1. W5Si3-type Cr5Si3: vdW-DF2 spin moment of Cr 0.00 μB, spin moment of Si 0.00 μB
2. CrOCl (Pmmn): r²SCAN+rVV10 spin moment of Cr 2.44 μB
3. spinel HgCr2Se4: DFT (LDA) spin moment of Cr 2.70 μB [experiment: ordered moment = 3 μB (for Cr, 2 K, saturation magnetization per Cr ion)]